formula, symmetry, system, method, remark, result, measured
PtAg2Br5, Cmcm, -, r2SCAN+rVV10, -, Drude plasma energy ħΩ_p 2.68 eV; √⟨v_F²⟩ 11.2 ×10⁵ m/s; ρ0λ product 76.2 ×10⁻¹⁶ Ω m²; minimum plasma energy ħω_p 0.18 eV; largest principal plasma frequency 4.64 eV; ρλ along the most favorable axis 25.5 ×10⁻¹⁶ Ω m², -
CoCeLi2O4, I-42m, -, r2SCAN+U, -, electron mass m* in the basal (ab) plane 32 m_e; c-axis electron effective mass 5.4 m_e, -
Ag7La3Si4, C2/m, -, DFT (r2SCAN), -, "abs. cross section per particle volume (small sphere in water, 400–700 nm) 17 μm²/μm³; abs. cross section per particle volume (small sphere in water, 700–1350 nm) 5.4 μm²/μm³", -
CeLi2N2, P-3m1, hole carriers, HSE06 with spin–orbit coupling, -, 600 K Seebeck coefficient when doped to 1e+18 carriers per cubic centimeter 681 μV K⁻¹; 600 K Seebeck coefficient when doped to 1e+19 carriers per cubic centimeter 484 μV K⁻¹; 600 K Seebeck coefficient when doped to 1e+20 carriers per cubic centimeter 294 μV K⁻¹; 600 K Seebeck coefficient when doped to 1e+21 carriers per cubic centimeter 154 μV K⁻¹, -
ZnCdSe2, I-42d, -, GW (G₀W₀@r2SCAN), -, calculated band gap 2.12 eV, "ZnCdSe2 (alloy, F-43m): band gap = 2.1 eV (experimental value quoted from Adachi's 2009 compilation)"
ilmenite-type MgGeO3, -, vacancy on the magnesium sublattice (V(Mg)), r2SCAN with HSE06 band edges, further charges may be stable, "spectral width of the emission at T = 300 K (e⁻ capture, initial q = -1) 0.75 eV", -
NiPdO2, R-3m, -, r2SCAN-L, -, V/N 10.8 Å3/atom, -
A15 IrNb3, -, -, DFT (r2SCAN), -, ρ(300 K) 30.0 μΩ-cm, -